Computed values

| Compound | Space group | System | Functional | Remark | Result | measured |
|---|---|---|---|---|---|---|
| LiNiP (lithium nickel phosphide) | P4/nmm | nonmagnetic calculation | r2SCAN | - | V/N 13.3 A^3/atom | - |
| MgCdCl4 (magnesium cadmium chloride) | C2/m | - | MACE-MPA-0+D3(BJ) (machine-learned potential) | - | incompressibility 25 GPa | - |
| BiO (bismuth oxide) | P-3m1 | - | r²SCAN+rVV10 | - | computed bandgap 0.18 eV | - |
| YB | R-3m | - | PBE | - | enthalpy of formation -0.40 eV atom⁻¹ | - |
| rock-salt BaSe | - | - | PBE | without LO-TO splitting | highest optical phonon frequency at Γ 100 1/cm | highest zone-centre phonon 100 cm⁻¹ (infrared reflection TO mode) |
| LaFe3B4O12 | R32 | +1.5% biaxial strain in the (0001) plane | HSE06 | not the ground state | computed bandgap 3.32 eV | - |
| AgRhS2 (silver rhodium sulfide) | R3m | - | r2SCAN | - | hot-electron cooling rate via polar phonon emission 0.166 eV/ps; eff. mass of a hot conduction-band electron 0.339 m₀; inverse effective permittivity 1/ε(∞) − 1/ε(0) for cooling by polar phonon emission 0.0328 | - |
| TaYKCsO5 | P4/nmm | - | r2SCAN | - | computed smallest direct band-gap energy Eg,dir 4.43 eV | - |
| Li3Ca3Cu2P2 (lithium calcium copper phosphide) | R3m | - | PBE | - | enthalpy of formation -0.62 eV atom⁻¹ | - |
| Ga-doped Ge (10^20.28 cm⁻³) grown at 870 °C | - | - | VASP (PBEsol with hybrid band edges) | - | log10 hole carrier concentration (cm-3) 20.28; acceptor ionization energy 0.00817 eV; log₁₀(compensating charge density/cm⁻³) 14.28; solid solubility as log10(atoms/cm³) 20.65; thermodynamic supersaturation -0.272 eV | - |
| MnVCl6 (manganese vanadium chloride) | Fdd2 | - | PBE | - | net spin moment 0.00 μ_B/atom | - |
| NaPd2In | I4/mmm | - | r2SCAN | - | solar absorptance of a flat surface 31 %; Q_LSP (−ε′/ε″) at 633 nm 0.80; reflectivity R(λ = 633 nm) 65 %; visible light transmission (VLT) at 10 nm film thickness 39 %; reflectance difference between polarizations at 633 nm 13 points; ratio of the two largest principal plasma energies (smaller/larger) 0.70 | - |
| InScN2 (indium scandium nitride) | P-4m2 | - | PBE | - | orientationally averaged effective hole mass (harmonic average) 1.154 m₀ | - |
| Al2Te3 | Cc | - | r2SCAN | - | V/N 32.5 A^3/atom | - |
| Bi2RuFeO6 (bismuth ruthenium iron oxide) | R3 | - | PET-OMat-S (machine-learned potential) | - | lowest zone-center optical phonon frequency (negative if imaginary) 84.43 1/cm | - |
| Y-Nb-Fe-Be compound YNb4Fe6Be2 | P6/mmm | - | r2SCAN | - | calculated density 7.37 g cm⁻³; energy relative to competing phases 65 meV per atom; E_coh per atom 5.07 eV atom⁻¹; density of states at the Fermi energy 0.65 per eV per atom | - |
| HfNiGe (hafnium nickel germanide) | Pnma | - | PBE | - | net spin moment 0.00 μ_B/atom | - |
| Eu2SiSe4 | P21 | anion: Se | r²SCAN+rVV10 | - | ΔE_rxn for hydrolytic decomposition yielding H2Se -0.98 eV per H₂O | - |
| Ce-Zr-Mo compound CeZr2Mo6 | P-3m1 | - | PBE | - | V/N 18.9 A^3/atom | - |
| BiSnI2 (bismuth tin iodide) | R-3m | - | r²SCAN+rVV10 | - | calculated density 6.06 g cm⁻³; E_coh per atom 2.59 eV atom⁻¹ | - |
| Al2InP2As | I-4m2 | - | PBE+D3(BJ) | doubtful: it includes the strain energy of another functional's geometry | enthalpy of formation -0.39 eV atom⁻¹ | - |
| TiN (titanium nitride) | - | - | PET-OMAD-S (machine-learned potential) | without LO-TO splitting | highest optical phonon frequency at Γ 534 1/cm | - |
| cubic ReO3 | Pm-3m | +1.2% (001) biaxial strain | PBEsol | - | calculated density 7.234 g cm⁻³; mean nearest-neighbour distance 1.883 angstrom; shortest Re–neighbor distance in the first coordination shell 1.870 angstrom; distance from rhenium to the furthest atom in its first coordination sphere 1.896 angstrom; relative change in the (001) interplanar spacing -0.196 % | unstrained ReO3 (Pm-3m): density 7.43 g/cm³ |
| BaSnTe2 (barium tin telluride) | R-3m | - | a fit to the RPA's screening (on r²SCAN's bands) | - | inverse screening length 1.13 Å⁻¹ | - |